Simulation summary

r2SCAN run on Sr4YIn5 (P4/mmm), (001) surface, ending in half a plane of Sr over In finished: vacuum work function = 2.09 eV
r2SCAN with spin–orbit coupling run on monoclinic Mg₆Se₅S (No. 12), p-type carriers finished: peak relaxation-time-normalized power factor at 300 K = 12 ×10¹⁰ W/(m K² s), peak relaxation-time-normalized power factor at 600 K = 34 ×10¹⁰ W/(m K² s), peak relaxation-time-normalized power factor at 900 K = 54 ×10¹⁰ W/(m K² s)
r2SCAN run on hexagonal lanthana, Sr substituting for La complexed with Y substituting for La finished: acceptor ionization energy (0/1-) = 0.05 eV
HSE06 run on trigonal Rb₃Y(BO₃)₂ (No. 164) finished: calculated electronic band gap = 4.36 eV
r2SCAN run on Ba(PF6)F (P-1) finished: elastic constant C45 = 1.7 GPa, elastic constant C46 = 1.9 GPa, elastic constant C56 = 2.2 GPa
HSE06 with spin–orbit coupling run on monoclinic Ga₃AlN₄ (No. 6), p-type carriers finished: max. power factor/τ (Seebeck magnitude ≥ 100 μV/K, T = 300 K) = 13 ×10¹⁰ W/(m K² s)
rev-vdW-DF2 run on trigonal CdAl₂SnO₆ (No. 164), -2% (0001) biaxial strain finished: V/N = 11.8 Å³ per atom
r2SCAN+rVV10 run on 1T-TaSe₂ contact to 1L-arsenene finished: unrelaxed W_sep = 0.288 J/m², out-of-plane spacing between the 2D layer and the electrode = 3.285 angstrom, contact work function = 4.840 eV
r2SCAN+rVV10 with HSE06 band edges run on orthorhombic germanium(IV) sulfide (No. 43), F substituting for S, on the 16b lattice site at 0.09, 0.27, 0.41 finished: no-phonon line energy for hole trapping by the defect in charge state 0 = 1.79 eV, lattice reorganization energy λ (h⁺ capture, initial q = 0) = 0.94 eV, average phonon energy for hole capture in charge state 0 = 23 meV, lower limit on the Huang–Rhys factor for hole capture by a center of charge 0 = 41.1, classical barrier for nonradiative hole capture in charge state 0 = 0.19 eV, PL peak position for radiative hole capture by the 0 charge state = 0.84 eV
r2SCAN+rVV10 run on triclinic C₁₃H₁₈N₄S (No. 2) finished: calculated direct gap Eg^dir = 3.77 eV
r2SCAN run on monoclinic Ba₂AuGa (No. 11) finished: distance between the nearest gold and gallium atoms = 2.64 angstrom, distance between the nearest barium and gold atoms = 3.33 angstrom, distance between the nearest barium and gallium atoms = 3.35 angstrom
r2SCAN+rVV10 with HSE06 band edges run on 1L-PtS₂/1L-MoSeTe (remark: this method failed a lab check: barrier for holes) finished: hole barrier from MoSeTe into PtS₂ = 1.782 eV
r2SCAN run on trigonal niobium subcarbide (Nb₂C) (No. 164) finished: intraband plasma frequency Ωp = 3.1 eV, ⟨v_F²⟩^(1/2) = 0.47 ×10⁶ m/s, logarithmic average phonon frequency ω_log = 22 meV, α²F(ω)/ω-weighted RMS phonon energy = 34 meV, Eliashberg function moment 2∫ω α²F(ω) dω = 240 meV², median phonon energy weighted by α²F(ω)/ω = 22 meV
HSE06 run on monoclinic FeV(PO₄)₂ (No. 11) finished: calculated direct gap Eg^dir = 2.34 eV
r2SCAN run on monoclinic Ru₂SbAs₃ (No. 6) finished: elastic constant C46 = -0.4 GPa
HSE06 run on Ca2NiIrN2 (Pmmm) finished: size of the largest magnetic moment inside any nickel atomic sphere = 0.85 μ_B, size of the largest magnetic moment inside any nitrogen atomic sphere = 0.27 μ_B
r2SCAN run on Mg6PdO8 (Fm-3m) finished: effective mass of electrons = 0.90 m_e
r2SCAN run on rhombohedral Y₂AgC (No. 166) finished: principal EFG component Vzz at the Y site = 4.28 ×10²¹ V/m², Y quadrupolar asymmetry parameter ηQ = 0.00, principal EFG component Vzz at the Ag site = 1.50 ×10²¹ V/m², Ag quadrupolar asymmetry parameter ηQ = 0.00, principal EFG component Vzz at the C site = 0.49 ×10²¹ V/m², C quadrupolar asymmetry parameter ηQ = 0.00
HSE06 run on tetragonal Ta₈Ru₃In (No. 123) (remark: without LO-TO splitting) finished: highest-frequency Γ mode without LO–TO splitting = 212 cm⁻¹
r2SCAN run on monoclinic K₃Tl₃RuO₈ (No. 12) finished: DOS at EF with SOC = 0.11 per eV per atom
LDA run on monoclinic NbCdCl₄ (No. 12) finished: mean density of states in a window of roughly ±0.2 eV centred on EF = 0.263 states/eV per atom
r2SCAN run on VPt3Zn2 (P4/mmm) finished: calculated Eg (with SOC) = 0.00 eV
r2SCAN+D3(BJ) run on trigonal Hf₂TiSe₆ (No. 164) finished: minimum optical phonon frequency ω_min at the Γ point (imaginary modes negative) = 18.35 cm⁻¹
r2SCAN+rVV10 with HSE06 band edges run on ZrTe₂ contact to 1L-BiOI (remark: this method failed a lab check: a barrier's change between two contacts, against spectra) finished: φBp = 1.86 eV
r2SCAN run on Zr3Ta on amorphous ZrO2 (remark: a learned potential made the glass; this method failed a lab check: effective work function on HfO₂) finished: gate electrode EWF = 3.712 eV
r2SCAN run on tetragonal CrRh₅Pd₂ (No. 139) finished: DOS at EF = 1.05 per eV per atom
r2SCAN+U shifted to the HSE06 gap run on monoclinic MnScF₅ (No. 15) finished: nc(589 nm) = 1.46, refractive index along the b axis at 589 nm = 1.50, refractive index n at 589 nm for polarisation normal to (100) = 1.51
r2SCAN+U run on LiCrSi2O6 (P21/c) finished: VB1–VB2 splitting in the spin channel of the VBM = 0.00 eV
r2SCAN run on tetragonal MnAg₂Au₉ (No. 123) finished: DOS at EF = 0.30 per eV per atom
r2SCAN+U run on orthorhombic vanadium(III) phosphate (No. 63) finished: distance between the nearest phosphorus and oxygen atoms = 1.52 angstrom, distance between the nearest vanadium and oxygen atoms = 1.93 angstrom
r2SCAN run on hexagonal Zr₂SnN (No. 194) finished: shear modulus G = 78.1 GPa, elastic modulus = 199 GPa, negative ratio of transverse to axial strain = 0.28, crystallographic density Dx = 7.56 g cm⁻³, bulk modulus (K) = 148 GPa, universal anisotropy = 0.13
r2SCAN+U run on monoclinic TaWO₅ (No. 15) (remark: Two compounds that might be among its lowest competing phases, W8O21 (from the Materials Project, space group Pbam, with 116 atoms in its primitive cell) and W25O73 (from the Materials Project, space group P2/c, with 196 atoms in its primitive cell), went uncalculated, so the energy above the hull may be too low) finished: energy above the hull (EAH) = 29 meV/atom